Calculated properties

compound & symmetry & case & method & V/N [A^3/atom] & measured \\
\hline
fluorite-type CoSi2 & Fm-3m & at 2 GPa & PBE & 13 & CoSi2 (Fm-3m) at ambient pressure: volume = 12.87 Å³/atom (diffraction) \\
delafossite InAgO$_{2}$ & - & at 8 GPa & SCAN & 14 & InAgO2 (R-3m) at ambient pressure: volume = 14.63 Å³/atom (diffraction) \\
GaNaK$_{2}$As$_{2}$ & Ibam, No. 72 & - & rev-vdW-DF2 & 27 & volume = 27.31 Å³/atom (diffraction) \\
HgNi$_{4}$B$_{4}$ & Pmmn, No. 59 & - & r2SCAN & 9 & - \\
ZnIrOsTa & F$\bar{4}$3m, No. 216 & - & PBE & 15 & - \\
InZnSbTe & Pmn2$_{1}$, No. 31 & - & r2SCAN+rVV10 & 31 & - \\
Cs3Rh6Pb10 & R-3m & - & PBE & 36 & - \\
YN$_{3}$H$_{6}$ & R$\bar{3}$, No. 148 & - & r2SCAN+D3 & 10 & - \\
zinc-blende AlAs & F$\bar{4}$3m, No. 216 & - & SCAN & 23 & volume = 22.67 Å³/atom (diffraction) \\
WB & P$\bar{6}$m2, No. 187 & - & optB88-vdW & 12 & WB (I41/amd): volume = 10.27 Å³/atom (diffraction) \\
MnSr$_{2}$LiH$_{6}$ & Fm$\bar{3}$m, No. 225 & - & r2SCANh & 10 & - \\
fcc Pt & - & - & LDA & 15 & volume = 15.09 Å³/atom (diffraction) \\
Co$_{2}$KO$_{3}$ & P2$_{1}$, No. 4 & - & r2SCAN+U & 14 & - \\
Fe$_{3}$O$_{4}$F & P$\bar{1}$, No. 2 & - & r2SCAN+U & 11 & - \\
Nd3TaO7 & Cmc21 & - & r2SCAN & 15 & Nd3TaO7 (C2221): volume = 14.38 Å³/atom (298 K, diffraction) \\
Co$_{5}$V$_{2}$Si$_{3}$ & I4/m, No. 87 & - & r2SCAN & 11 & - \\